| Crystal | Space group | System | Method | Remark | Result | experimental value |
|---|---|---|---|---|---|---|
| Ti8In2C3N3 | P-3m1 | - | r²SCAN | - | reflectance at 450 nm 48 %; reflectance at 550 nm 52 %; reflectance at 633 nm 57 %; reflectance at 650 nm 57 % | - |
| BaAu4Al | C2/m | - | r²SCAN | - | Fermi-level density of states 0.30 per eV per atom | - |
| Li2CuP | F-43m | - | r²SCAN+rVV10 | - | volumetric mass density 3.84 g cm⁻³; decomposition energy (negative if stable) 70 meV per atom; cohesive energy 3.28 eV per atom | - |
| LaAu10Bi | Pmmm | - | r²SCAN | - | Bi NQCC (absolute value) 256 MHz; frequency of the uppermost Bi NQR line 42.6 MHz | - |
| zinc hexafluorogermanate | R-3 | holes | r²SCAN + spin-orbit coupling | The holes are so heavy that they may hop rather than move in bands, which the calculation assumes | absolute Seebeck coefficient S(T = 900 K) at doping level N = 1e+18 cm⁻³ 923 μV/K; absolute Seebeck coefficient S(T = 900 K) at doping level N = 1e+19 cm⁻³ 724 μV/K; absolute Seebeck coefficient S(T = 900 K) at doping level N = 1e+20 cm⁻³ 526 μV/K; absolute Seebeck coefficient S(T = 900 K) at doping level N = 1e+21 cm⁻³ 326 μV/K | - |
| (11-20) MnIrGa surface | P63/mmc | - | r²SCAN | - | work function Φ 4.7 eV | - |
| Ga (010)/CaMoO4 (001) | - | - | r²SCAN+rVV10 | this method failed its lab check | W_sep 0.49 J/m²; work of adhesion (capped at twice the metal surface energy) 0.49 J/m²; contact angle 129 degrees | - |
| (211) FeB-type lanthanum monosilicide surface | Pnma | - | r²SCAN | - | surface energy 0.9 J/m² | - |
| orthorhombic calcium metagermanate perovskite | - | - | r²SCAN | - | dω_max/dP 6.9 cm-1/GPa; mode Grüneisen parameter γ of the highest optical phonon 1.72; lowest mode gamma of vibrations at 50 cm-1 or higher 0.6; modulus of volume elasticity 199 GPa | bulk modulus = 194 GPa (orthorhombic perovskite, single crystal, high-pressure single-crystal X-ray diffraction) |
| Sr3Pd4Zn4 | I-43m | - | r²SCAN | - | Bader volume averaged over Sr sites 20.8 Å3; Bader volume averaged over Pd sites 24.0 Å3; Bader volume averaged over Zn sites 20.9 Å3 | - |
| tetragonal NdOBr (001) covered by orthorhombic BaNb2O6 (001) | - | - | r²SCAN+rVV10 with HSE06 band edges | 4f levels left out | hole barrier from the film into the substrate 0.65 eV; electron barrier from the substrate into the film -0.50 eV | - |
| Gd5V2O12 | C2 | - | r²SCAN+U and HSE06 | signs depend on the cell's orientation | piezoelectric constant e34 -0.13 C/m2; piezoelectric constant e36 0.06 C/m2 | - |
| cubic C (100) covered by cubic RuGe (100) | - | - | r²SCAN+rVV10 with HSE06 band edges | - | hole barrier from the film into the substrate 0.942 eV; electron barrier from the substrate into the film -3.81 eV | - |
| Ag4AuZn2 | Pbam | - | r²SCAN | - | density of states at the Fermi level with spin-orbit coupling 0.29 per eV per atom | - |
| Li6BiSb | Pmmn | 2 + 2 superlattice | PET-MAD-S 1.6 (machine-learned potential) | - | formation enthalpy -0.7 eV per atom | - |
| film of fcc Ag (100) on WC-type MoP (10-11), coincidence cell 3 | - | - | r²SCAN+rVV10 | - | W_sep 2.24 J/m²; minimum distance across the interface d_min 2.50 Å; work function difference (film minus the substrate) -0.149 eV | - |
| AlN glass | - | electrons trapped by the film itself, mean of the individual site values | HSE06 | this method missed its lab check in oxides; a learned potential made the glass; often inside a band | vertical charge transition level above the VBM, charge -1 to -2 4.32 eV; vertical transition level (-1 → -2), depth below the conduction band minimum -0.82 eV | - |
| NiRh2PtAl4 | R-3m | - | r²SCAN | - | resistivity–mean free path product along the worst axis 13.3 ×10⁻¹⁶ Ω m² | - |
| ordered Sc0.1Ga0.1Al0.8N | Cm | - | PBEsol | doubtful: it relaxed to a cell whose proportions differ from the given one's by over 8% | electron effective mass 0.46 m_e | - |
| SrBi3 | Immm | - | r²SCAN+rVV10 | - | electron occupation of the 6s subshell per bismuth atom 1.9; occupied Bi 6s band centre relative to E_F -10.77 eV; electron occupation of the 6p subshell per bismuth atom 3.5; occupied Bi 6p band centre relative to E_F -2.41 eV | - |
| RbKMgO2 | I4mm | - | PBEsol | - | elastic stiffness coefficient c11 39.97 GPa; elastic stiffness coefficient c12 13.16 GPa; elastic stiffness coefficient c13 24.70 GPa; elastic stiffness coefficient c33 80.29 GPa; elastic stiffness coefficient c44 -4.68 GPa | - |
| SiO2 | I-42d | Si 2p3/2 core level | HSE06 | - | E_B measured from E_VBM 98.87 eV | - |
| SiC:H glass (31 at.% Si, 40 at.% C and 29 at.% H, mass density 1.736 g cm⁻³) | - | - | r²SCAN+rVV10 | a learned potential made the glass; this method failed its lab check; its conductivities tend to be low | κ_AF at 600 K 0.700 W/m-K | - |
| CaRuIrP2 | P3221 | - | r²SCAN | - | density of states at the Fermi level with spin-orbit coupling 0.33 per eV per atom; SOC-corrected cohesive energy 5.24 eV per atom | - |
| Mn3GeC | I4/mcm | neutral vacancy on the Ge sublattice, Ge-rich conditions | r²SCAN | - | E_f (unrelaxed) 2.08 eV; change in net magnetisation 1.4 Bohr magnetons | - |
| 2H-zinc(II) selenide | - | applied [11-20]–[1-100] shear of +1.8% | PBEsol | - | E_strained − E_unstrained 0.614 meV per atom; shear stress τ 0.492 GPa | - |
| ordered CaGe0.5Si0.5N2 | I-4 | O on the N site | HSE06 | - | (+/-) charge transition level above the VBM 3.22 eV; (+/-) charge transition level below the CBM 1.79 eV | - |
| La4PdGe2 | I-42d | - | r²SCAN | - | orbital-resolved DOS at E_F for La 5d (eV⁻¹ per La atom) 1.06; orbital-resolved DOS at E_F for La 4f (eV⁻¹ per La atom) 0.080; orbital-resolved DOS at E_F for Pd 4d (eV⁻¹ per Pd atom) 0.11; orbital-resolved DOS at E_F for Ge 4s (eV⁻¹ per Ge atom) 0.017; orbital-resolved DOS at E_F for Ge 4p (eV⁻¹ per Ge atom) 0.22 | - |
| Ba3GaO | Pnma | - | r²SCAN+rVV10 | - | orbital-resolved DOS at E_F for Ba 5d (eV⁻¹ per Ba atom) 0.64; orbital-resolved DOS at E_F for Ga 4s (eV⁻¹ per Ga atom) 0.018; orbital-resolved DOS at E_F for Ga 4p (eV⁻¹ per Ga atom) 1.96; orbital-resolved DOS at E_F for O 2p (eV⁻¹ per O atom) 0.018 | - |
| AgCdAlTe3 | Cm | Fe on the Al site | r²SCAN+rVV10 with HSE06 band edges | - | (0/-) charge transition level above the VBM 0.48 eV; (0/-) charge transition level below the CBM 0.84 eV | - |
| Co3Si | P63/mmc | Pb substituting for Co, 1 in 18 | PBEsol | - | density of states within about 0.4 eV of the Fermi energy 1.316 states/eV per atom | - |
| CuPuH2Cl8 | P-1 | - | r²SCAN+rVV10 | - | distance between the nearest hydrogen and chlorine atoms 1.30 Å; distance between the nearest copper and chlorine atoms 2.30 Å; distance between the nearest plutonium and chlorine atoms 2.55 Å | - |